Calculated properties

Within r2SCAN+rVV10, Rb₂AgSbS₄ (No. 14) is found to have an average volume per atom of 28 Å^3/atom. As measured, it has a volume of 28.87 Å³/atom (diffraction).